Calculated properties

Crystal	Symmetry	System	Functional	Remark	Result	lab value
BaMgPd2	R-3m	-	DFT-r2SCAN	-	real part ε_1 of the complex permittivity for 633 nm light 0.37; dielectric loss factor ε″ at 633 nm wavelength 8.1	-
NpAmO5	C2/c	-	DFT-r2SCAN	-	m_e*[001] 1.4 mₑ; b-axis electron effective mass 2.3 mₑ	-
HgCrO(PO4)	C2/c	-	r2SCAN+U	-	formation enthalpy -1.99 eV atom⁻¹	-
CaAg5Zn7	Imm2	-	DFT-r2SCAN	-	shortest Zn–Zn bond length 2.56 Å; nearest-neighbour Ag–Zn distance 2.62 Å; shortest Ag–Ag bond length 2.74 Å; nearest-neighbour Ca–Zn distance 3.15 Å	-
amorphous Sb37Ge27Te36	-	-	r2SCAN+rVV10	a learned potential made the glass; this method failed its lab check; its conductivities tend to be low	κ_AF(300 K) 0.159 W/(m K); thermal diffusivity α at 300 K 0.125 mm²/s	-
FeAs4	C2/m	-	DFT-r2SCAN	-	one-dimensional rms displacement of Fe atoms at 0 K 0.036 Å; one-dimensional rms displacement of As atoms at 0 K 0.037 Å	-
NaErO2	C2/c	-	DFT-r2SCAN	-	Raman shift of the strongest line 389 cm^-1; mean ε_∞ 3.42	-
BaPtH4	Immm	-	r2SCAN shifted to the HSE06 gap + SOC	-	n_∞ 2.16; optical dielectric constant 4.65; real refractive index (589 nm) 2.28; optical birefringence (λ → ∞) 0.108; optical anisotropy Δn (589 nm) 0.207; Abbe no. 11	-
melt-quenched amorphous In20Te80 (at.%)	-	-	r2SCAN+rVV10	a learned potential made the glass	density 5.731 g/cm^3; ⟨CN⟩ 2.87; average nearest-neighbor bond length 2.859 Å; formation energy relative to the pure elements -0.104 eV atom⁻¹	-
Y6ZnTe2	P-62m	neutral Y vacancy (11-fold site), 27-atom cell, from the pure elements	PET-OMat-S (machine-learned potential)	-	energy of formation 1.53 eV	-
AgAuF4	I4/mcm	negative charge carriers (e⁻)	HSE06 + SOC	-	(S²σ/τ)_max at T = 300 K 13 ×10¹⁰ W/(m K² s); (S²σ/τ)_max at T = 600 K 26 ×10¹⁰ W/(m K² s); (S²σ/τ)_max at T = 900 K 30 ×10¹⁰ W/(m K² s)	-
Cu3Al4PS6	R3	-	DFT-HSE06	-	computed minimum direct band gap 3.21 eV	-
ScTi2AlO6	R3	on the lattice of ScTi2VO6	MS0	-	average DOS within approximately ±0.2 eV of the Fermi level 0.481 states/eV per atom; spin polarization P close to the Fermi level 100 %; largest local magnetic moment (spin contribution) 0.890 μB	-
MgPt3	Pm-3m	(111) surface, 4.5 Å film	SCAN+rVV10	-	computed band gap E_g 0.00 eV	-
L12-ordered Fe3Pt	-	-	AM05	-	average DOS within approximately ±0.2 eV of the Fermi level 1.120 states/eV per atom; avg. Fermi velocity v_F 2.990 10⁵ m/s; spin polarization P close to the Fermi level -41.85 %; largest local magnetic moment (spin contribution) 2.603 μB; energy difference ΔE with respect to the P2/m phase -21.71 meV/atom	ordered moment 2.7 μB (for Fe)
LaCo2B2C	I4/mmm	-	DFT-r2SCAN	-	interband ε_2 at 3 eV 9.5; interband ε_2 at 5 eV 6.5	-
LaSiBO5	P31	-	DFT-r2SCAN	-	largest linear electro-optic coefficient 0.72 pm/V; maximum electro-optic figure of merit n³r 4.27 pm/V; maximum n³r/ε with ε along the applied field 0.40 pm/V	-
MoCoP2	Pnma	-	DFT-r2SCAN	-	Co NQCC (absolute value) 15.9 MHz; highest Co NQR frequency 3.33 MHz	-
AgPdZr2F11	C2/m	-	DFT-r2SCAN	has imaginary modes; without LO-TO splitting	ω_max(Γ) 616 cm^-1	-
Ba2Ag2HfSe5	C2/m	-	r2SCAN+rVV10	-	principal EFG component V_zz at the Hf site 8.07 ×10²¹ V/m²; η_Q(Hf) 0.98; Hf NQCC (absolute value) 658 MHz; highest Hf NQR frequency 126 MHz	-
CaCd2S3	Imm2	-	r2SCAN+rVV10	-	BTE-calculated LTC along the a axis at 300 K using r2SCAN 5.78 W/(m K); κ_ph(300 K) parallel to b from the Peierls–Boltzmann equation at the r²SCAN level 3.32 W/(m K); c-axis phonon thermal conductivity κ_ph at T = 300 K (Boltzmann transport equation, r²SCAN meta-GGA) 3.02 W/(m K); phonon MFP at 50% of cumulative κ_L at 300 K from the Boltzmann transport equation with r2SCAN 24.3 nm; isotope-pure κ_ph at T = 300 K, averaged over directions (BTE, r2SCAN) 4.10 W/(m K); Γ_4ph/Γ_total of heat-carrying phonons at 300 K (r2SCAN, BTE) 20.9 %	-
MgSeO4	Pnma	negative charge carriers (e⁻)	HSE06 + SOC	-	S at carrier concentration 1e+18 cm⁻³ and T = 900 K -555 μV/K; S at carrier concentration 1e+19 cm⁻³ and T = 900 K -358 μV/K; S at carrier concentration 1e+20 cm⁻³ and T = 900 K -173 μV/K	-
HfTa3C4	Cmmm	-	DFT-PBEsol	-	Debye temperature from elastic constants 584.9 K	-
SrCuSb	P63/mmc	Sr_i defect	r2SCAN+rVV10 with HSE06 band edges	further charges may be stable	(2+/1+) level relative to the valence band maximum 0.04 eV; (2+/1+) level's depth below the conduction band minimum 0.37 eV; (1+/0) level relative to the valence band maximum 0.30 eV; (1+/0) level's depth below the conduction band minimum 0.10 eV	-
Ca4HoO(BO3)3	Cm	at 300 K	DFT-r2SCAN	-	κ-weighted median phonon speed 2.7 km s⁻¹	-
Sc3GaN	Pm-3m	dilute Cu impurity	DFT-r2SCAN	it replaces Ga; with a chemical potential of -2.04 eV for the replaced atom	enthalpy of solution from the pure element -0.65 eV	-
PbCu3Ti2O7	P63/mcm	-	r2SCAN, with independent particles	-	193 nm k value of the film 1.37; film RI at 193 nm 2.17; thickness giving an optical density (OD) of 3 at a wavelength of 193 nm 77 nm	-
Ba4Pd3Ge	Pmm2	-	DFT-r2SCAN	-	C44 13.2 GPa; C55 11.0 GPa; C66 8.1 GPa	-
amorphous Si66Al14Ti12B8 oxide	-	-	r2SCAN+rVV10	a learned potential made the glass	specific heat capacity in the harmonic approximation at 100 K 0.263 J/(g K); specific heat capacity in the harmonic approximation at 150 K 0.414 J/(g K); specific heat capacity in the harmonic approximation at 200 K 0.541 J/(g K); specific heat capacity in the harmonic approximation at 250 K 0.648 J/(g K); specific heat capacity in the harmonic approximation at 300 K 0.737 J/(g K); specific heat capacity in the harmonic approximation at 400 K 0.872 J/(g K)	-
Mg4TeSe3	R3m	-	r2SCAN+rVV10 with HSE06 band edges	-	Fermi-level limit for hole doping measured upward from the top of the valence band -0.10 eV; n-type pinning energy below the conduction band minimum -0.61 eV	-
Cs3Cu2Cl5	Pnma	-	r2SCAN+rVV10	-	conduction-band effective mass 0.43 mₑ	-
spinel FeCr2O4	-	-	revTPSS	in its own antiferromagnetic order	total magnetic moment per atom 0.00 μ_B/atom	saturation moment per atom 0.12 μB (spinel, 4 K)